First-principles data

Compound  Space group  System  Functional  Remark  Result  observed
Ag1 Br8 Na2 Pu1  P2/m, #10  -  r2SCAN+rVV10  -  net moment 0.00 μB per atom  -
Ba2 O6 Sr1 W1  C2/m, #12  -  HSE06  -  calculated band gap 4.32 eV  -
P10 Si7 Sr1  P1, #1  -  r2SCAN+SOC  The undoped crystal's own electrons and holes change the coefficient by 10 μV/K or more up to 10¹⁹ per cm³ at 900 K, and the second set's often at heavier doping and lower temperature too. Those values hang on the gap, and on giving electrons and holes the same relaxation time. r2SCAN usually makes a gap too narrow. HSE06 gives these bands a gap of 1.36 eV  undoped Seebeck coefficient (600 K) -568 μV/K; undoped Seebeck coefficient (900 K) -458 μV/K  -
As4 Hf1 La2 Y1(111)  P2/m, #10  As-terminated, with La$_{2}$YHfAs$_{2}$ beneath  r2SCAN+rVV10  -  work function 3.41 eV  -
Gd7YV8F48  Fm-3m  -  r2SCAN+U  -  volume 17.9 Å³ per atom  -
Co1 Fe8 Rh6 Ru1(210)  Pm$\bar{3}$m, #221  -  r2SCAN  -  surface energy 2.50 J/m²  -
Ta$_{2}$C(10$\bar{1}$0) [P$\bar{3}$m1]/Ca$_{4}$Bi$_{2}$O(001) [I4/mmm] stack  -  -  r2SCAN+rVV10  this method failed a lab check: work of separation  work of separation 2.17 J/m²  -
Ca1 Lu2 O4(100)  Pnma, #62  Ca-terminated, with O beneath, from the bulk band edges  HSE06  -  surface electron affinity -0.08 eV  -
B2 Mg1 O5 Sr1  P2$_{1}$/c, #14  -  r2SCAN  -  energy above hull 0.0 meV/atom; cohesive energy 6.29 eV/atom; density 3.50 g/cm³  density = 3.499 g/cm³ (calculated from X-ray cell, X-ray diffraction)
Bi2 Te3  C2/m, #12  -  r2SCAN+D4  -  bulk modulus 22 GPa  Bi2 Te3 (R-3m): bulk modulus = 28.1 GPa (powder, equation-of-state fit below 3.2 GPa)
Cu3 Ga2 Zn1  P4/mmm, #123  -  r2SCAN  -  lowest optical phonon at the zone centre (negative if imaginary) 83.72 cm⁻¹  -
Mg1 N2 Zr1  R$\bar{3}$m, #166  -  r2SCAN  -  static permittivity 49.3  -